Simulation summary

1. monoclinic InSbSe (Cm, no. 8), p-type conduction: HSE06 + spin-orbit coupling Seebeck coefficient at 300 K (doping 1e+18 per cm³) 484 μV/K, Seebeck coefficient at 300 K (doping 1e+19 per cm³) 291 μV/K, Seebeck coefficient at 300 K (doping 1e+20 per cm³) 132 μV/K, Seebeck coefficient at 300 K (doping 1e+21 per cm³) 35 μV/K
2. orthorhombic BaCa₂RuO₅ (Immm, no. 71): r2SCAN meta-GGA electrons per atom (filled shells, Ba 5p) 5.9, band centre from the Fermi level (filled shells, Ba 5p) -12.85 eV, electrons per atom (filled shells, Ru 4d) 5.9, band centre from the Fermi level (filled shells, Ru 4d) -4.13 eV, electrons per atom (filled shells, O 2p) 5.2, band centre from the Fermi level (filled shells, O 2p) -3.90 eV
3. orthorhombic BaSi₂O₂N₂ (Pbcn, no. 60), Si vacancy, in the growth limit that most favours this defect: r²SCAN with HSE06 band edges formation energy with Fermi level in mid gap 7.61 eV
4. Sn2SeTe (Pmn21): r²SCAN+rVV10 electron effective mass 0.22 electron masses
5. monoclinic C₅H₁₀N₂O₅ (C2/c, no. 15): r²SCAN+rVV10 theoretical band gap 5.35 eV
6. epsilon-TiO, biaxially strained by +1.5% in the (0001) plane: GFN1-xTB (tight binding) density of states within about 0.2 eV of the Fermi level 0.958 states/eV per atom, mean in-plane stress, positive in tension 5.161 GPa
7. polar orthorhombic ZrO₂, La at the Zr position: HSE06 hybrid DFT emission width at 300 K (electron capture at charge 0) 0.82 eV
8. tetragonal YPd₁₅Bi₄ (P4/mmm, no. 123): r2SCAN meta-GGA unscreened plasma energy of free electrons 3.12 eV, least unscreened plasma energy over polarisations 2.01 eV, plasmonic quality −ε1/ε2 at 633 nm 0.15, sunlight absorbed by an opaque piece 40 %, daylight through a 10 nm film 16 %, width of hyperbolic range 0.00 eV
9. Rh4Si3Sb (Pm): r2SCAN meta-GGA interband ε2 (3 eV) 17, interband ε2 (5 eV) 12
10. triclinic Li₂InAlSeS₃ (P1, no. 1), under biaxial strain of +1.6% in the (001) plane, other dimensions fixed: DFT (PBEsol) lowest optical phonon at the zone centre (negative if imaginary) 84.70 cm⁻¹
11. Sc2Se3 (C2/m): r2SCAN meta-GGA lowest optical phonon at the zone centre (negative if imaginary) 97.49 cm⁻¹, mean lattice thermal conductivity at 300 K 4.374 W/(m K), mean lattice thermal conductivity at 300 K with a single isotope of each element 4.445 W/(m K)
12. (131)-oriented orthorhombic FeSbO₄ surface (Cmmm, no. 65), terminated by O over O and FeSb, from the bulk band edges: HSE06 hybrid DFT surface electron affinity 4.54 eV
13. orthorhombic Hf₃NiPd₂GaAl₂ (Amm2, no. 38): r2SCAN meta-GGA absorption of a small sphere in water (400 to 700 nm) 13 μm²/μm³, absorption of a small sphere in water (700 to 1350 nm) 3.7 μm²/μm³
14. monoclinic Sr₃ZnSi₂ (P2₁/c, no. 14): r2SCAN meta-GGA field gradient Vzz (Zn) -14.4 ×10²¹ V/m², field gradient's asymmetry (Zn) 0.03, quadrupole coupling size (Zn) 42.6 MHz, highest NQR line (Zn) 12.8 MHz
15. β-Ga₂O₃, Inᵢ migration, triply positive: RPA+ on HSE06's orbitals (remark: In r2SCAN a form with the displaced host atom further from the guest, or the host further rearranged, lies up to 0.2 eV below the lowest compact form; this method missed its lab check) migration barrier (along [0 1 0]) 1.01 eV
16. orthorhombic BiCu₃S₃ (P2₁2₁2₁, no. 19): r2SCAN meta-GGA volume 19.2 Å³ per atom; vs measured: volume 19.26 Å³/atom (diffraction)
17. monoclinic C₁₂H₈N₂O₅ (C2/c, no. 15): r²SCAN+rVV10 electrons per atom (filled shells, C 2p) 2.8, band centre from the valence band top (filled shells, C 2p) -4.89 eV, electrons per atom (filled shells, H 1s) 0.7, band centre from the valence band top (filled shells, H 1s) -5.92 eV, electrons per atom (filled shells, O 2p) 4.3, band centre from the valence band top (filled shells, O 2p) -3.80 eV
18. tetragonal Ca₂ScAu₄Ga₃ (P-4m2, no. 115): r2SCAN meta-GGA electrons per atom (filled shells, Ga 4p) 2.8, band centre from the Fermi level (filled shells, Ga 4p) -2.93 eV
19. LaScTcO6 (C2): r2SCAN meta-GGA effective density of valence states at 300 K 8e+20 per cm³, distance to the next valence band of its spin 0.03 eV, distance to the valence top of the other spin 1.57 eV
20. trigonal Rb₃Br₂Cl (P-3m1, no. 164): r²SCAN+rVV10 electron effective mass 0.40 electron masses
21. 4H-SiC, O–O complex (Oᵢ–Oᵢ): r2SCAN meta-GGA transition level above valence band (0/-2) 1.88 eV
22. rhombohedral Pd₃In₂Sn₃ (R-3m, no. 166): DFT (PBEsol) volume 19.9 Å³ per atom
23. monoclinic Ca₂La₂O₅ (C2/m, no. 12): r2SCAN meta-GGA magnetic moment 0.00 μB per atom
24. orthorhombic Ra₂HgSb₂ (Ibam, no. 72): r²SCAN+rVV10 nearest neighbours (Hg–Sb) 2.96 Å, nearest neighbours (Ra–Hg) 3.50 Å